Simulation summary

formula	space group	case	lab value	method	remark	result
YPb₂SbO₆	Fm-3m	-	-	DFT-r2SCAN	-	energy above hull 66 meV/atom; cohesive energy 4.95 eV/atom; density 8.28 g/cm³; formation energy with spin-orbit coupling -1.942 eV/atom
Cs₃HF₂	P-3m1	-	-	DFT-r2SCAN	-	mean electronic relative permittivity 2.464; long-wavelength refractive index (mean over directions) 1.570; birefringence (extraordinary less ordinary index) -0.001
SnIn₅Sb₃Te	P1	negative charge carriers (e⁻)	-	r2SCAN+SOC	The undoped crystal's own electrons and holes change the coefficient by 10 μV/K or more up to 10¹⁸ per cm³ at 600 K and up to 10¹⁹ at 900 K, and the second set's often at heavier doping and lower temperature too. Those values hang on the gap, and on giving electrons and holes the same relaxation time. r2SCAN usually makes a gap too narrow. HSE06 gives these bands a gap of 0.12 eV	Seebeck coefficient at 300 K (doping 1e+18 per cm³) -70 μV/K; Seebeck coefficient at 300 K (doping 1e+19 per cm³) -32 μV/K
TbAs (100) on GaP (110)	-	-	-	r2SCAN+rVV10	-	shortest distance across 2.35 Å; interface dipole -0.73 eV
Ni₂Co₃Fe₂(100)	C2/m	thickness t = 7.7 Å	-	MACE-MPA-0 (machine-learned potential)	-	surface energy 2.60 J/m²
MgPb2S2Se	P3m1	-	-	PET-OMat-S (machine-learned potential)	-	lowest optical phonon at the zone centre (negative if imaginary) 43.95 cm⁻¹
AlSrLiF₆	P-31c	-	-	DFT-r2SCAN	-	electron mass (in the ab plane) 0.59 m_e; electron mass (along c) 0.60 m_e
Ga₂AsP (112) [zincblende (110)] on La₂Zr₂O₇ (110)	-	-	-	r2SCAN+rVV10	-	work of separation 0.845 J/m²; shortest distance across 1.92 Å; interface dipole 1.62 eV
ordered Ta₀.₅Nb₂.₅Mo₂	P4/mmm	-	-	DFT-r2SCAN	-	width of hyperbolic range 0.00 eV; mean interband ε2 from 800 to 2500 nm 37
Pd₃IrV₂	Pmm2	-	-	DFT-r2SCAN	-	states at Fermi level with spin-orbit coupling 0.77 per eV per atom
Bi₃Sb₃WO₁₂	R3	-	-	MS0	-	formation energy -1.47 eV per atom
CuZnLi₅	C2	-	-	DFT-HSE06	-	volume 15.8 Å³ per atom
Zr₃Ba₄S₁₀	I4/mmm	-	-	r2SCAN+rVV10	has imaginary modes	most imaginary phonon frequency -86 cm-1; highest phonon frequency 463 cm-1; highest longitudinal phonon frequency at gamma 432 cm-1
Zn₂GeO₄	Imma	-	-	rigid-ion Morse (force field)	-	lowest optical phonon at the zone centre (negative if imaginary) 129.3 cm⁻¹
Zr₁₅MgLi₄N₂₀	P4/m	pH: 7	-	a Pourbaix diagram (r2SCAN, with tabulated energies of ions and oxides)	-	driving force to decompose in water at pH 7 and 1.23 V 3.49 eV per atom; share of its atoms other than O and H that dissolve or leave as gas at pH 7 and 1.23 V 62 %; volume of the solids with oxygen that it turns into at pH 7 and 1.23 V, over its own 1.2
Ga₂Au₃Sr₂	Cmcm	-	-	DFT-r2SCAN	-	interband ε2 (3 eV) 9.8; interband ε2 (5 eV) 5.4
Im-3m Ta(111) on Fd-3m Ge(111), fit 2	-	-	Ta on Ge: Schottky barrier for electrons = 0.552 eV (n-type, sputtered, no nitrogen)	r2SCAN+rVV10 with HSE06 band edges	this method failed a lab check: a barrier's change between two metals on one substrate	electron barrier 0.614 eV; hole barrier 0.0568 eV
Ca₂CrO₇P	Cm	-	-	r2SCAN+U	-	net magnetic moment 0.09 μB per atom
AuRh₃Mg₄	R-3m	-	-	DFT-r2SCAN	-	absorption of a small sphere in water (400 to 700 nm) 23 μm²/μm³; absorption of a small sphere in water (700 to 1350 nm) 5.1 μm²/μm³
CoTiSi	Pnma	-	-	DFT-r2SCAN	-	mean Bader charge (Ti) 1.44 e; mean Bader charge (Co) -0.81 e; mean Bader charge (Si) -0.62 e
ordered ZnSe₀.₂₅S₀.₇₅	P-43m	Se-site F (FSe)	-	DFT-HSE06	-	transition level above valence band (+1/-1) 2.45 eV; transition level below conduction band (+1/-1) 0.61 eV
Zn2CoTa2O8	C2/c	(100) surface	-	DFT-r2SCAN	-	surface energy 0.76 J/m²
β-Ga₂O₃	-	diffusion of interstitial Ar, charge state 0	-	RPA+ on HSE06's orbitals	this method missed its lab check	migration barrier (along [0 1 0]) 0.33 eV
CrPtCoO₆	C2/c	-	-	r2SCAN+U	-	formation energy -1.15 eV per atom
Na₂Se₂O₇	P-1	calculated at 300 K	-	DFT-r2SCAN	-	cubic forces at classical thermal displacements percent of harmonic 17
c-In₂O₃	-	-	-	B3LYP	-	static dielectric constant 11.1
Ti2IrPd5	Pbam	-	-	DFT-r2SCAN	-	plasma frequency 3.18 eV; rms Fermi velocity 3.58 ×10⁵ m/s; resistivity times mean free path 19.8 ×10⁻¹⁶ Ω m²; lowest plasma frequency 2.77 eV; highest plasma frequency 3.55 eV; resistivity times mean free path along best axis 16.1 ×10⁻¹⁶ Ω m²
GaCoMn(101)	I4mm	Mn termination above Ga	-	DFT-r2SCAN	-	work function 3.87 eV
Rb2WO4	C2/m	-	-	the study of doping limits (r2SCAN, against HSE06's band edges)	-	p-type doping limit above the valence-band top 1.59 eV
AlB₆N₇	C2	neutral missing Al atom (VAl), cell size N_atoms = 56	-	mBEEF	-	net spin moment of the cell 3 μB; largest spin moment on one atom 0.486 μB
Mn₃YBa₄O₁₂	R-3m	-	-	r2SCAN+U	-	rms displacement at 298 K (O, c) 0.099 Å; rms displacement at 298 K (O, perpendicular to c) 0.094 Å
K₃IO₅	P4/nmm	-	-	DFT-HSE06	-	calculated least direct gap 3.26 eV; calculated band gap with spin-orbit coupling 3.26 eV; calculated least direct gap with spin-orbit coupling 3.26 eV